Computed values

Q: What does PBEsol give for ordered Mg0.4Hg0.2Zn0.4Se in I-4m2 (external pressure of 1.5 GPa) (remark: without LO-TO splitting)?
A: The highest phonon wavenumber at q = 0 (without LO–TO splitting) is 338 cm-1.

Task: estimate the PET-OMat-S (machine-learned potential) result for VSi4C5 in P3m1.
Answer: lowest ω_opt(Γ) (< 0 if imaginary) 110.1 cm-1

Task: estimate the r²SCAN with HSE06 band edges result for a silicon antisite on the copper site in Tb3CuSiSe7 in P63 (remark: further charges may be stable; 4f levels left out).
Answer: E(2+/+) - E_VBM 0.99 eV, E_CBM - E(2+/+) 1.36 eV, E(+/-) - E_VBM 2.09 eV and E_CBM - E(+/-) 0.27 eV

Q: What does r²SCAN+rVV10 give for EuBrCl in Pnma?
A: The band center ε_3p − E_VBM of occupied Cl states is -5.39 eV.

Task: estimate the r2SCAN result for CaLaSn4 in Cmcm.
Answer: formation energy per atom -0.56 eV/atom

Q: What does HSE06 give for Tl2PrPmSe4 in P2/m (remark: 4f levels left out)?
A: The theoretical Eg is 1.61 eV.

Q: What does r²SCAN+rVV10 give for amorphous Si59Mg36Al5 oxide (remark: a learned potential made the glass)?
A: The density (d) is 2.627 g/cc, the Young's modulus is 86.851 GPa, the mean coordination of the cations is 4.312, the average bond length d_avg is 1.800 Å and the ΔEf is -2.973 eV/atom.

Q: What does r2SCAN give for ZrFe4Si2 in Pnnm?
A: The theoretical density is 6.55 g/cc, the decomposition energy (negative if stable) is 19 meV atom⁻¹, the crystal binding energy relative to isolated atoms is 5.22 eV/atom and the DOS at the Fermi level is 0.53 per eV per atom.
In experiments on ZrFe4Si2 (P42/mnm), the density is 6.63 g/cm³.

Task: estimate the HSE06 result for As on W's site in amorphous WO3 (remark: this method missed its lab check; a learned potential made the glass; only 3 of 6 sites gave a value).
Answer: σ[ε_vert(-2→-3) − E_VBM] over sites 0.46 eV

Q: What does HSE06 give for β′-As2Te3 in P21/m?
A: The theoretical Eg is 0.62 eV.
As measured, As2Te3 (C2/m) has a band gap of 1.0 eV (298 K).

Q: What does r²SCAN with HSE06 band edges give for P on Si's site in pseudocubic Si3P4 in P-43m (in the growth that favours it most) (remark: further charges may be stable)?
A: The defect formation energy at the valence band maximum (q = +1) is 0.18 eV and the defect formation energy at the valence band maximum (q = 0) is 1.16 eV.

Task: estimate the r²SCAN+rVV10 result for Sr2CaZnN in P4/mmm.
Answer: nitrogen electric field gradient (Vzz) -0.14 ×10²¹ V/m², N-site field-gradient asymmetry parameter 0.00, N quadrupolar coupling constant CQ (absolute value) 0.070 MHz and highest zero-field quadrupole resonance frequency of the N nuclei 0.053 MHz

Q: What does PBEsol+D3(BJ) give for ordered Ga0.5Al1.5PBi in R3m (under biaxial strain of +1.5% in the (0001) plane)?
A: The E_strain is 3.856 meV atom⁻¹ and the avg. in-plane stress (+ = tension) is 1.611 GPa.

Q: What does r2SCAN give for In2Te in C2/m (-3% biaxial strain in the (001) plane)?
A: The lowest ω_opt(Γ) (< 0 if imaginary) is 25.79 cm-1.

Q: What does r2SCAN give for LaBiRu2O7 in Imma?
A: The theoretical band gap including spin-orbit coupling is 0.00 eV.

Q: What does r2SCAN give for Eu2Pd3 in Immm?
A: The lowest ω_opt(Γ) (< 0 if imaginary) is 62.12 cm-1.

Task: estimate the r2SCAN result for wurtzite magnesium telluride.
Answer: cell volume per atom 33.7 Å³ per atom
Experimentally, it has a volume of 32.42 Å³/atom (diffraction).

Task: estimate the r²SCAN+rVV10 result for GaTaOBr4 in C2.
Answer: E above hull 58 meV atom⁻¹, crystal binding energy relative to isolated atoms 4.21 eV/atom, theoretical density 5.39 g/cc and ΔEf with SOC -1.326 eV/atom

Q: What does r2SCAN give for Ca2Pt7GaP3 in I-4m2?
A: The cell volume per atom is 16.8 Å³ per atom.

Q: What does r²SCAN+rVV10 give for Sb4SiTe7 in P-3m1?
A: The distance between the nearest silicon and tellurium atoms is 2.92 Å and the distance between the nearest antimony and tellurium atoms is 2.99 Å.

Q: What does r2SCAN give for a neutral missing nickel atom in L21 Ni2MnAl (Ni-rich limit)?
A: The energy of formation is 0.91 eV.

Q: What does r2SCAN give for ScMn3Rh4 in Im-3m?
A: The Rh-site field-gradient asymmetry parameter is 0.00.

Task: estimate the r2SCAN result for Ti6NiRh in I4/mmm.
Answer: N_3d(EF) of Ti in states/(eV·Ti atom) 1.14, N_3d(EF) of Ni in states/(eV·Ni atom) 0.55 and N_4d(EF) of Rh in states/(eV·Rh atom) 0.32

Q: What does r2SCAN give for Pd2InSn2 in Pmmn?
A: The theoretical Eg is 0.00 eV.

Task: estimate the r²SCAN + spin-orbit coupling result for SrCo2As2 in I4/mmm.
Answer: Co orbital moment for magnetization along [1 −1 0] 0.065 μ_B and Co orbital moment for magnetization along the c axis 0.047 μ_B

Q: What does HSE06 give for a vacancy–nitrogen defect pair (V_Ge–N_Ge) in germanium-I?
A: The E_bind (EF at the VBM, positive means attraction) is 1.54 eV, the E_bind (EF at midgap, positive means attraction) is 1.82 eV, the E_bind (EF at the CBM, positive means attraction) is 1.33 eV and the E_bind (neutral pair from neutral constituents, positive means attraction) is 1.85 eV.

Q: What does HSE06 give for Y3In3PaSe8 in R-3m?
A: The theoretical Eg is 1.21 eV.

Task: estimate the r²SCAN and r²SCAN+rVV10 result for Mo2SeS3 in P3m1.
Answer: high-frequency relative permittivity 12.1, ε0 − ε∞ 0.17, real part of the refractive index 3.48, birefringence 1.428, sub-gap reflectivity R 0.306 and electronic polarizability αe 21.1 Å³ per formula unit

Q: What does r2SCAN give for Ca2Zn4AlSi3 in P-4m2?
A: The ε″ (interband, 3 eV) is 22 and the ε″ (interband, 5 eV) is 6.8.

Task: estimate the r²SCAN+rVV10 result for TiSb3S8 in R-3m (T/K = 300).
Answer: median mean free path of heat carriers 65 nm, median group velocity of heat-carrying phonons 2.9 km s⁻¹ and median phonon scattering time for heat-carrying modes 28 ps

Task: estimate the r²SCAN+rVV10 shifted to the HSE06 gap result for Be2PtBr8 in C2/m.
Answer: theoretical blueshift of the absorption onset from the bandgap 0.09 eV, photon energy at which the direct absorption coefficient reaches 10 μm⁻¹ 2.51 eV, optical absorption coefficient for vertical transitions at a wavelength of 589 nm 0.00 per μm and ideal solar conversion efficiency of a 0.5 micron thick PV cell without phonon-assisted absorption 14.8 %

Task: estimate the r²SCAN+U and PBEsol+U result for Cu2NiO2 in C2/c.
Answer: vibrational frequency with the highest IR intensity 628 cm-1, intensity of the strongest IR band 601 km/mol, total IR intensity 1631 km/mol and ωLO,max 676 cm-1